{"formula": "B2 Be2 Ca1 F1 Na1 O6", "sg": "Cc, #9", "xc": "r²SCAN", "position of the strongest Raman peak [cm⁻¹]": 995, "percentage of the total Raman spectral area in the strongest line": 23, "absolute Raman scattering efficiency of the strongest line [×10⁻⁹ per cm per sr]": 9.7, "spectrally integrated Raman efficiency (all bands) [×10⁻⁹ per cm per sr]": 43, "average electronic contribution to the dielectric constant": 2.55}
{"formula": "La2CuGeN", "sg": "P21/m", "xc": "r²SCAN", "absorption cross section per unit volume of a small sphere in water from 400 to 700 nm [μm²/μm³]": 15, "absorption cross section per unit volume of a small sphere in water from 700 to 1350 nm [μm²/μm³]": 7.6}
{"formula": "YSbAt6", "sg": "C2", "xc": "r²SCAN+rVV10", "ΔE_hull [meV per atom]": 6, "density [g/cm3]": 6.81, "E_form (SOC) [eV/atom]": -0.658}
{"formula": "Co1 Cr1 Si4 Th1 Y1", "sg": "Pmmn, #59", "xc": "r²SCAN", "density [g/cm3]": 6.46, "formation energy with respect to competing phases [meV per atom]": 3, "cohesive energy (E_coh) [eV/atom]": 5.30, "density of states at the Fermi energy [per eV per atom]": 0.34}
{"formula": "In1 Pu2 Tc1", "sg": "P4/mmm, #123", "xc": "r²SCAN", "density of states at the Fermi level [per eV per atom]": 1.19}
{"formula": "Ca1 Cd2 Sb2", "sg": "P-3m1, #164", "case": "at 4 GPa", "xc": "BEEF-vdW", "calculated Eg^dir [eV]": 0.460}
{"formula": "Sr2YCu4O8", "sg": "Cmmm", "xc": "r²SCAN", "plasma frequency [eV]": 2.39, "√⟨v_F²⟩ [×10⁵ m/s]": 4.03, "resistivity–mean free path product (ρλ) [×10⁻¹⁶ Ω m²]": 36.9, "plasma frequency along the direction where it is lowest [eV]": 0.71, "ħω_p (max) [eV]": 3.90, "resistivity scaling figure of merit ρλ for the best axis [×10⁻¹⁶ Ω m²]": 14.3}
{"formula": "Mo1 N2 Zn1", "sg": "P-6m2, #187", "xc": "r²SCAN", "cell volume per atom [Å^3/atom]": 11.4}
{"formula": "Au1 Cu4 Tb1", "sg": "F-43m, #216", "case": "(100)-oriented surface, terminated by half a plane of Au, with 2 Cu beneath", "xc": "r²SCAN", "Δz of surface Au (positive away from the slab center) [Å]": -0.34}
{"formula": "K2 Li1 O4 V1", "sg": "C2/m, #12", "xc": "r²SCAN", "cell volume per atom [Å^3/atom]": 15.0, "experiment": "volume 15.24 Å³/atom (diffraction)"}
{"formula": "La4 N5 Nb1", "sg": "I4, #79", "xc": "r²SCAN", "remark": "metallic, and in good metals electrons carry most of the heat", "B/G": 1.76, "longitudinal sound velocity [km s⁻¹]": 5.50, "transverse acoustic velocity [km s⁻¹]": 3.12, "mean sound speed [km s⁻¹]": 3.47, "Debye characteristic temperature [K]": 403, "minimum lattice thermal conductivity [W m⁻¹ K⁻¹]": 0.99}
{"formula": "LaPdCrO6", "sg": "P-31c", "xc": "r²SCAN", "average Bader volume per La atom [Å3]": 19.1, "average Bader volume per Pd atom [Å3]": 10.7, "average Bader volume per Cr atom [Å3]": 6.3, "average Bader volume per O atom [Å3]": 13.2}
{"formula": "Pt12 Sn3 V1", "sg": "P4/mmm, #123", "xc": "r²SCAN", "magnetization M [Bohr magnetons per atom]": 0.08}
{"formula": "Ba2 S2 Se2 Ti1", "sg": "I4/mmm, #139", "case": "mobile holes (h⁺)", "xc": "HSE06 with spin–orbit coupling", "largest ratio of power factor to scattering time at room temperature with a thermopower of at least 100 μV/K in magnitude [×10¹⁰ W/(m K² s)]": 4.4}
{"formula": "molybdenum ferrite", "sg": "C2/m, #12", "xc": "r²SCAN+U and HSE06", "highest LO frequency of the IR-active modes [cm⁻¹]": 676}
{"formula": "L12 YPd3", "sg": "Pm-3m, #221", "xc": "MS2", "cell volume per atom [Å^3/atom]": 16.9, "experiment": "volume 16.83 Å³/atom (diffraction)"}